- Pd2PtSb [P4/mmm]: DFT (r2SCAN) computed band gap with spin-orbit coupling 0.00 eV
- Sc1.8In0.2Ge2O7 [C2/m, #12], random alloy: hybrid DFT (HSE06) computed band gap with spin-orbit coupling 5.77 eV, computed least direct gap 5.78 eV, computed gap bowing 3.60 eV
- GeSbS [C2/m, #12]: hybrid DFT (HSE06) computed band gap with spin-orbit coupling 0.00 eV
- MgInBi [Pnma]: r2SCAN+rVV10 computed band gap with spin-orbit coupling 0.00 eV
- CuAuSi [Fmmm, #69]: DFT (r2SCAN) computed band gap with spin-orbit coupling 0.00 eV
- MnI2Br5 [I4, #79]: r2SCAN+rVV10 computed band gap with spin-orbit coupling 0.00 eV
- CeScI4 [P2/m, #10]: r2SCAN+rVV10 computed band gap with spin-orbit coupling 0.00 eV
- Ba2SnSbSe5 [Cmc21, #36]: hybrid DFT (HSE06) computed band gap with spin-orbit coupling 0.00 eV
- LaAu4Zn2 [I4/mmm]: DFT (r2SCAN) computed band gap with spin-orbit coupling 0.00 eV
- Y6Mg5Sn [Cmmm]: DFT (r2SCAN) computed band gap with spin-orbit coupling 0.00 eV
- γ-MgAgSb: hybrid DFT (HSE06) computed band gap with spin-orbit coupling 0.00 eV [experiment: MgAgSb (I-4c2): band gap 0.16 eV (estimate from experiment)]
- TaS2 [R-3m, #166]: hybrid DFT (HSE06) computed band gap with spin-orbit coupling 0.00 eV
- Sn5AsTe4 [I4, #79]: r2SCAN+rVV10 computed band gap with spin-orbit coupling 0.00 eV
- CuSnSbS4 [Imma, #74]: hybrid DFT (HSE06) computed band gap with spin-orbit coupling 0.00 eV
- La4SbTeS2 [Imma, #74]: hybrid DFT (HSE06) computed band gap with spin-orbit coupling 0.00 eV
- Au8Zn3Ga2 [Cmmm]: DFT (r2SCAN) computed band gap with spin-orbit coupling 0.00 eV
- Sc4Sb3P [Cmmm]: hybrid DFT (HSE06) computed band gap with spin-orbit coupling 0.00 eV
- Y6Ir5 [Immm]: DFT (r2SCAN) computed band gap with spin-orbit coupling 0.00 eV
- NbVSn4 [I4/mcm, #140]: DFT (r2SCAN) computed band gap with spin-orbit coupling 0.00 eV
- Sc3NiIr2Sn3 [P-62m, #189]: DFT (r2SCAN) computed band gap with spin-orbit coupling 0.00 eV
- Nb2PdSn [P21/m]: DFT (r2SCAN) computed band gap with spin-orbit coupling 0.00 eV
- Sr8Bi5Se [I-4, #82]: r2SCAN+rVV10 computed band gap with spin-orbit coupling 0.00 eV
- Ca2Ir3Ge5 [Ibam]: DFT (r2SCAN) computed band gap with spin-orbit coupling 0.00 eV
- Y3AuZn2 [P4/mmm]: DFT (r2SCAN) computed band gap with spin-orbit coupling 0.00 eV
- ZrPt3 [P63/mmc, #194]: DFT (r2SCAN) computed band gap with spin-orbit coupling 0.00 eV
- Sc4HfAu5 [P4/mmm, #123]: DFT (r2SCAN) computed band gap with spin-orbit coupling 0.00 eV
- MnRhTe [F-43m, #216]: DFT (r2SCAN) computed band gap with spin-orbit coupling 0.00 eV
- Ag16Mg7PdSi8Se32 [P1, #1]: HSEsol computed band gap with spin-orbit coupling 0.69 eV, density 5.08 g/cm³, energy above competing phases 49 meV/atom
- In3AsS2 [Immm, #71]: hybrid DFT (HSE06) computed band gap with spin-orbit coupling 0.00 eV
- B19 TiPt [Pmma]: DFT (r2SCAN) computed band gap with spin-orbit coupling 0.00 eV
- Rb2K2Hg2O [C2/m]: hybrid DFT (HSE06) computed band gap with spin-orbit coupling 0.00 eV
- HfTi4Bi4 [I4/m, #87]: DFT (r2SCAN) computed band gap with spin-orbit coupling 0.00 eV